Computed values

## KAsF6 (space group R-3, no. 148)
DFT-r2SCAN results
size of the As NMR quadrupolar coupling CQ: 3.36 MHz
As NQR frequency ν_NQR (highest line): 1.68 MHz
EFG Vzz (F): 19.6 ×10²¹ V/m²
EFG asymmetry parameter η at the F site: 0.08
observed: quadrupole coupling = 2.87 MHz (for As, for ⁷⁵As, at 293 K, by nuclear magnetic resonance, on a powder)

## WFeB (space group Pnma, no. 62)
DFT-r2SCAN results
size of the B NMR quadrupolar coupling CQ: 0.187 MHz
B NQR frequency ν_NQR (highest line): 0.104 MHz

## Li2SrSiTe4 (space group I-42m)
r2SCAN+rVV10 results
size of the Sr NMR quadrupolar coupling CQ: 7.59 MHz
Sr NQR frequency ν_NQR (highest line): 1.27 MHz
EFG Vzz (Si): 0.36 ×10²¹ V/m²
EFG asymmetry parameter η at the Si site: 0.00
EFG Vzz (Te): 46.4 ×10²¹ V/m²
EFG asymmetry parameter η at the Te site: 0.14

## CaIn(BO3)2 (space group R-3, no. 148)
DFT-r2SCAN results
size of the In NMR quadrupolar coupling CQ: 30.8 MHz
In NQR frequency ν_NQR (highest line): 5.13 MHz
EFG Vzz (B): 2.74 ×10²¹ V/m²
EFG asymmetry parameter η at the B site: 0.00
size of the B NMR quadrupolar coupling CQ: 2.69 MHz
B NQR frequency ν_NQR (highest line): 1.35 MHz

## MgZn2Ti3O8 (space group C2/m, no. 12)
r2SCAN+U results
size of the Zn NMR quadrupolar coupling CQ: 3.55 MHz
Zn NQR frequency ν_NQR (highest line): 0.980 MHz

## K2HfTe3O12 (space group R-3m)
DFT-r2SCAN results
size of the Hf NMR quadrupolar coupling CQ: 637 MHz
Hf NQR frequency ν_NQR (highest line): 137 MHz
EFG Vzz (Te): -17.7 ×10²¹ V/m²
EFG asymmetry parameter η at the Te site: 0.27